[r2SCAN] tetragonal ordered Hf₀.₅Ti₀.₅Pt₃ (space group P4/mmm) (remark: metallic, and in good metals electrons carry most of the heat): bulk over shear modulus = 2.14, longitudinal sound speed = 4.71 km/s, transverse sound speed = 2.53 km/s, mean sound speed = 2.83 km/s, Debye temperature = 337 K, minimum lattice thermal conductivity = 0.87 W/(m K)
[r2SCAN+rVV10] tetragonal silver gallium telluride (space group P4̄m2): bulk over shear modulus = 3.03, longitudinal sound speed = 3.44 km/s, transverse sound speed = 1.65 km/s, mean sound speed = 1.85 km/s, Debye temperature = 177 K, minimum lattice thermal conductivity = 0.39 W/(m K) [observed: AgGaTe2 (I-42d): longitudinal speed of sound 2.99 km/s; AgGaTe2 (chalcopyrite, I-42d): Debye temperature 212 K]
[r2SCAN] monoclinic K₄O₄Os (space group C2/m): bulk over shear modulus = 2.04, longitudinal sound speed = 3.75 km/s, transverse sound speed = 2.04 km/s, mean sound speed = 2.28 km/s, Debye temperature = 254 K, minimum lattice thermal conductivity = 0.61 W/(m K)
[r2SCAN] orthorhombic AlGa₂Mg (space group Pnma) (remark: metallic, and in good metals electrons carry most of the heat): bulk over shear modulus = 2.47, longitudinal sound speed = 4.79 km/s, transverse sound speed = 2.45 km/s, mean sound speed = 2.75 km/s, Debye temperature = 312 K, minimum lattice thermal conductivity = 0.78 W/(m K)
[r2SCAN] layered perovskite Ca₃O₇Ti₂: bulk over shear modulus = 1.99, longitudinal sound speed = 8.27 km/s, transverse sound speed = 4.54 km/s, mean sound speed = 5.06 km/s, Debye temperature = 660 K, minimum lattice thermal conductivity = 1.9 W/(m K)
[r2SCAN+rVV10] KMgRhCl6 (space group P312): bulk over shear modulus = 2.12, longitudinal sound speed = 3.79 km/s, transverse sound speed = 2.04 km/s, mean sound speed = 2.28 km/s, Debye temperature = 230 K, minimum lattice thermal conductivity = 0.50 W/(m K)
[r2SCAN] hexagonal molybdenum dinitride (space group P6₃/mmc): bulk over shear modulus = 1.61, longitudinal sound speed = 9.37 km/s, transverse sound speed = 5.46 km/s, mean sound speed = 6.06 km/s, Debye temperature = 854 K, minimum lattice thermal conductivity = 2.5 W/(m K)
[r2SCAN] LuOsB2 (space group Pnma) (remark: metallic, and in good metals electrons carry most of the heat): bulk over shear modulus = 1.62, longitudinal sound speed = 5.58 km/s, transverse sound speed = 3.25 km/s, mean sound speed = 3.60 km/s, Debye temperature = 470 K, minimum lattice thermal conductivity = 1.3 W/(m K)
[r2SCAN] tetragonal AlMn₂Ti₃ (space group P4/mmm) (remark: metallic, and in good metals electrons carry most of the heat): bulk over shear modulus = 2.03, longitudinal sound speed = 6.93 km/s, transverse sound speed = 3.78 km/s, mean sound speed = 4.22 km/s, Debye temperature = 520 K, minimum lattice thermal conductivity = 1.4 W/(m K)
[r2SCAN] rhombohedral Fe₄V₃Zn (space group R3̄m) (remark: metallic, and in good metals electrons carry most of the heat): bulk over shear modulus = 1.65, longitudinal sound speed = 5.64 km/s, transverse sound speed = 3.26 km/s, mean sound speed = 3.62 km/s, Debye temperature = 464 K, minimum lattice thermal conductivity = 1.3 W/(m K)
[r2SCAN] Ba5Al5Bi (space group P-6m2) (remark: metallic, and in good metals electrons carry most of the heat): bulk over shear modulus = 1.47, longitudinal sound speed = 3.53 km/s, transverse sound speed = 2.11 km/s, mean sound speed = 2.33 km/s, Debye temperature = 217 K, minimum lattice thermal conductivity = 0.42 W/(m K)
[r2SCAN] monoclinic AgAu₃Sr₂ (space group Cm) (remark: metallic, and in good metals electrons carry most of the heat): bulk over shear modulus = 2.74, longitudinal sound speed = 2.96 km/s, transverse sound speed = 1.46 km/s, mean sound speed = 1.64 km/s, Debye temperature = 168 K, minimum lattice thermal conductivity = 0.38 W/(m K)
[r2SCAN] LaMgZr2 (space group P4mm) (remark: metallic, and in good metals electrons carry most of the heat): bulk over shear modulus = 1.96, longitudinal sound speed = 4.04 km/s, transverse sound speed = 2.23 km/s, mean sound speed = 2.48 km/s, Debye temperature = 248 K, minimum lattice thermal conductivity = 0.53 W/(m K)
[r2SCAN] monoclinic Cu₂Sc₃Zn₄ (space group C2/m) (remark: metallic, and in good metals electrons carry most of the heat): bulk over shear modulus = 1.89, longitudinal sound speed = 5.16 km/s, transverse sound speed = 2.87 km/s, mean sound speed = 3.20 km/s, Debye temperature = 375 K, minimum lattice thermal conductivity = 0.94 W/(m K)
[r2SCAN+rVV10] CaY2Se4 (space group P2/m): bulk over shear modulus = 1.47, longitudinal sound speed = 4.44 km/s, transverse sound speed = 2.65 km/s, mean sound speed = 2.94 km/s, Debye temperature = 288 K, minimum lattice thermal conductivity = 0.59 W/(m K)
[r2SCAN] hexagonal Ag₆Ga₄Sr (space group P6̄m2) (remark: metallic, and in good metals electrons carry most of the heat): bulk over shear modulus = 3.43, longitudinal sound speed = 3.67 km/s, transverse sound speed = 1.68 km/s, mean sound speed = 1.89 km/s, Debye temperature = 211 K, minimum lattice thermal conductivity = 0.55 W/(m K)